Calculated properties

compound	symmetry	system	method	computed band gap Eg [eV]	experimental value
rhombohedral MnHgNa2Br6	R3	-	HSE06	2.36	-
rhombohedral ScMg3Rb2F12	R-3m	-	HSE06	0.00	-
Ta2O5	Pmmn	-3% uniaxial strain along [010]	GW (G0W0 from r²SCAN)	4.07	unstrained Ta2O5 (phase not stated): band gap 3.9 eV
chalcopyrite ZnSiN2	-	-	HSE06	4.58	-
tetragonal Ga2InP3	I-4m2	-	HSE06	2.05	-
orthorhombic Sn2InK2Cl7	Imm2	-	HSE06	2.84	-
orthorhombic TiO2	Pnma	-	HSE06	3.80	TiO2 (anatase, I41/amd): band gap 3.2 eV
cubic Sc2MgO4	Fd-3m	-	HSE06	5.73	-
rhombohedral ZrZnLa2O6	R-3	-	HSE06	5.71	-
rhombohedral KNbO3	R3m	-1% biaxial strain in the (0001) plane	HSE06	3.45	-
tetragonal PbGa8	I4/mmm	-	HSE06	0.00	-
tetragonal V2Sb	I4/mmm	-	r2SCAN	0.00	-
Si5CGe4	R3m	-3% uniaxial strain along [0001], other dimensions held	HSE06	0.00	-
triclinic C10H12ClNO3S	P-1	-	HSE06	4.80	-
MnScO3	Cc	-	HSE06	2.52	-
orthorhombic AuAgBa3	Pnma	-	r2SCAN	0.00	-